Compound; Space group; Theory; Theoretical band gap [eV]; observed
SrCd₂P₂; P-3m1; GW (G0W0@r2SCAN); 1.5; band gap 1.29 eV (a direct gap, at 298 K, by photoluminescence, on a powder)
PtV₄S₈; P6₃/mmc; HSE06; 0.0; -
Nb₃Co₅; Cmmm; r2SCAN; 0.0; -
Al₄SnSiS₂; I-4; HSE06; 1.4; -